First-principles data

HSE06 predicts that orthorhombic Al6AgCoRu2 (#38) (at 20 GPa) has a cell volume per atom of 12.4 Å^3/atom.

LDA predicts that rhombohedral ordered HgSe0.5Te0.5 (#160) has a cell volume per atom of 29.7 Å^3/atom.

r2SCAN gives orthorhombic Pt2IrFe2 (#71) a cell volume per atom of 14.1 Å^3/atom.

r2SCAN predicts that SrCaZn2 (R3m) has a cell volume per atom of 31.7 Å^3/atom.

r2SCAN+rVV10 predicts that trigonal Bi4Mg5Sr (#164) has a cell volume per atom of 29.6 Å^3/atom.

r2SCAN predicts that monoclinic Rh6RuCr3 (#11) has a cell volume per atom of 13.5 Å^3/atom.

r2SCAN gives trigonal Fe2Sr3TeO9 (#164) a cell volume per atom of 12.3 Å^3/atom.

r2SCAN+U gives a chemically disordered alloy of Mg0.75Ni0.25TiO3 (#148) a cell volume per atom of 10.2 Å^3/atom.

r2SCAN predicts that monoclinic ScY5As6 (#12) has a cell volume per atom of 24.0 Å^3/atom.

r2SCAN+rVV10 gives hydrazine borane (BN2H7) a cell volume per atom of 7.3 Å^3/atom. In experiments on it, the volume is 7.82 Å³/atom (95 K, diffraction).

HSE06 predicts that monoclinic KRbCO3 (#15) has a cell volume per atom of 17.0 Å^3/atom.

GAM gives tetragonal ordered AuMg0.5Zn0.5 (#123) a cell volume per atom of 17.7 Å^3/atom.

r2SCAN predicts that RuNiPtGa (F-43m) has a cell volume per atom of 13.6 Å^3/atom.

r2SCAN predicts that tetragonal CoIrW2 (#139) has a cell volume per atom of 13.9 Å^3/atom.

r2SCAN gives cubic Mg24Tm5 (#217) a cell volume per atom of 24.0 Å^3/atom. In the lab, Mg24Tm5 (I-43m) shows a volume of 24.32 Å³/atom (diffraction).

PBEsol gives tetragonal Ir4Mg2SrSi4 (#121) (-2% uniaxial strain along [100]) a cell volume per atom of 17.6 Å^3/atom.